First-principles data

F6 Hg2 O1 Zn2 [Fd-3m, #227]; DFT (r2SCAN); electrons per atom (filled shells, Hg 5d) 9.9; band centre from the valence band top (filled shells, Hg 5d) -4.22 eV; electrons per atom (filled shells, Zn 3d) 10; band centre from the valence band top (filled shells, Zn 3d) -2.98 eV; electrons per atom (filled shells, O 2p) 5.1; band centre from the valence band top (filled shells, O 2p) -2.14 eV
Al1 H4 K1 O14 P4 [P-1, #2]; r²SCAN+rVV10; bulk modulus 44 GPa
C4 Fe3 O12 Sr1 [R3, #146]; r²SCAN+U; formation energy -1.82 eV per atom
As3 Fe4 Nb2 P1 Zr2 [Pm, #6]; DFT-LDA (remark: doubtful: it includes the strain energy of another functional's geometry); energy of mixing from ZrNbFe2P2 and ZrNbFe2As2 in the Pmn21 structure 3.925 meV/atom
Ag1 Cl2 F2 [P4/mbm, #127]; r²SCAN+rVV10; field gradient Vzz (Ag) -4.73 ×10²¹ V/m²; field gradient's asymmetry (Ag) 0.00; field gradient Vzz (Cl) 55.0 ×10²¹ V/m²; field gradient's asymmetry (Cl) 0.06; quadrupole coupling size (Cl) 109 MHz; highest NQR line (Cl) 54.4 MHz
YBi3 [Pmm2]; r²SCAN+rVV10; mean Bader charge (Y) 1.70 e; mean Bader charge (Bi) -0.57 e
TiVGe (titanium vanadium germanide) [Pmm2, #25]; SevenNet-0 (machine-learned potential) (remark: doubtful: it relaxed to a cell whose proportions differ from the given one's by over 8%); lowest optical phonon at the zone centre (negative if imaginary) 105.1 cm⁻¹
Ag1 H1 O6 P2 [C2/c, #15]; r²SCAN+rVV10; calculated least direct gap 2.99 eV
Ca2 La1 O6 Sb1 [P21/c, #14], conduction electrons; HSE06 + SOC; highest power factor over relaxation time (300 K) 11 ×10¹⁰ W/(m K² s); highest power factor over relaxation time (600 K) 33 ×10¹⁰ W/(m K² s); highest power factor over relaxation time (900 K) 53 ×10¹⁰ W/(m K² s)
Ga4 O8 Si1 [C2/m, #12]; GW (G0W0 from r²SCAN); calculated least direct gap 5.55 eV; quasiparticle weight at valence top 0.79; quasiparticle weight at conduction bottom 0.85; calculated band gap with spin-orbit coupling 5.54 eV; calculated least direct gap with spin-orbit coupling 5.55 eV
Ag2PbO2 (silver lead oxide) [C2/c, #15]; DFT (r2SCAN); hole mass (at 15° from a) 0.50 m_e; hole mass (at 15° from the normal to the ab plane) 2.0 m_e; hole mass (along b) 5.7 m_e
YCrS3 [Pnma], at 300 K; DFT (r2SCAN); cubic forces at classical thermal displacements percent of harmonic 16; four phonon percent of heat carrying phonons scattering 14; tunnelling percent of conductivity 10
wurtzite AlAs, uniaxial [0001] strain of +1%; PBEsol+D3; hole mass (harmonic mean over directions) 0.286 m_e; energy relative to the unstrained cell 1.009 meV/atom; uniaxial stress, positive in tension 1.399 GPa
zinc-blende BeTe; DFT (r2SCAN); mean linear thermal expansion at 300 K 8.4 ppm/K; mean linear thermal expansion from 300 to 1000 K 10.0 ppm/K; fully quasi harmonic thermal expansion at 300 K 8.6 ppm/K; mean Gruneisen parameter at 300 K 0.96; thermal pressure at 300 K 1.5 MPa/K; zero point swelling 0.83 % of volume; vs experimental value: linear thermal expansion coefficient = 7.66 10⁻⁶/K (300 K, handbook value)
RbNaHfF6 (rubidium sodium hafnium fluoride) [P-31c, #163]; r²SCAN + SOC; r2SCAN gap with the coupling 7.95 eV
SnTa2O6 [C2/m], holes; HSE06 + SOC; Seebeck coefficient at 900 K (doping 1e+18 per cm³) 771 μV/K; Seebeck coefficient at 900 K (doping 1e+19 per cm³) 573 μV/K; Seebeck coefficient at 900 K (doping 1e+20 per cm³) 375 μV/K; Seebeck coefficient at 900 K (doping 1e+21 per cm³) 180 μV/K
C14H10ClN3Pt [C2/c, #15]; r²SCAN+rVV10; field gradient Vzz (Cl) 15.5 ×10²¹ V/m²; field gradient's asymmetry (Cl) 0.08; quadrupole coupling size (Cl) 30.6 MHz; highest NQR line (Cl) 15.3 MHz
As1 Rh1 Se1 [Pbca, #61]; r²SCAN+rVV10; bulk modulus 145 GPa
h-BN, hole carriers; HSE06 + SOC; Seebeck coefficient at 300 K (doping 1e+18 per cm³) 735 μV/K; Seebeck coefficient at 300 K (doping 1e+19 per cm³) 537 μV/K; Seebeck coefficient at 300 K (doping 1e+20 per cm³) 339 μV/K; Seebeck coefficient at 300 K (doping 1e+21 per cm³) 142 μV/K
N2 O1 Sr3 Zn1 [P4/mmm, #123]; DFT (PBEsol); lowest optical phonon at the zone centre (negative if imaginary) 86.26 cm⁻¹
Ba8 N2 S1 [C2/m, #12]; r²SCAN+rVV10; field gradient's asymmetry (N) 0.05; field gradient's asymmetry (S) 0.18
LaRu3Si7 [R-3c]; DFT (r2SCAN); permittivity at 633 nm (ε1) 17; permittivity at 633 nm (ε2) 14
layered perovskite Ca3Ti2O7, Ca_Ti defect, in the growth environment that most promotes this defect; r²SCAN with HSE06 band edges; formation energy with Fermi level in mid gap 2.03 eV
Ni6TiO8 (nickel titanium oxide) [Cmcm, #63]; hybrid DFT (HSE06); volume 9.7 Å³ per atom
delafossite AgInO2, N_O defect, host decomposition products as atomic reservoirs; r²SCAN with HSE06 band edges (remark: further charges may be stable); formation energy with Fermi level at valence band top (charge 0) 5.14 eV; formation energy with Fermi level at valence band top (charge -1) 5.88 eV
HfF4 (hafnium fluoride) [P42/m, #84]; DFT (r2SCAN); bulk over shear modulus 1.79; longitudinal sound speed 5.29 km/s; transverse sound speed 2.99 km/s; mean sound speed 3.33 km/s; Debye temperature 435 K; minimum lattice thermal conductivity 1.2 W/(m K)
CaMg2Bi2(0001) (P-3m1) deposited on InAs(110) (F-43m); r²SCAN+rVV10; work of separation 0.73 J/m²; shortest distance across 2.56 Å
SiB2S3 [Im-3]; a learned potential, Reuss's bound at 300 K, on a structure that the potential relaxed and DFT didn't; Reuss bulk modulus at 300 K by a learned potential 30.2 GPa
Ca-Pt-Bi compound Ca4Pt3Bi8 [P-4m2, #115]; r²SCAN+rVV10; interband ε2 (0.5 eV) 108; interband ε2 (0.75 eV) 69; interband ε2 (1 eV) 41; interband ε2 (1.25 eV) 27; interband ε2 (1.5 eV) 19; interband ε2 (2 eV) 8.0
Mn-Al compound MnAl5 [Pmma, #51]; DFT (r2SCAN); Curie Weiss temperature 183 K
Zr-Cr-Al compound ZrCr2Al5 [I4/mmm, #139]; DFT (r2SCAN); formation energy -0.33 eV per atom
Ca1 Cl3 F1 Tl2 [Immm, #71]; r²SCAN+rVV10; electron mass (along a) 0.29 m_e; electron mass (along b) 0.44 m_e; electron mass (along c) 41 m_e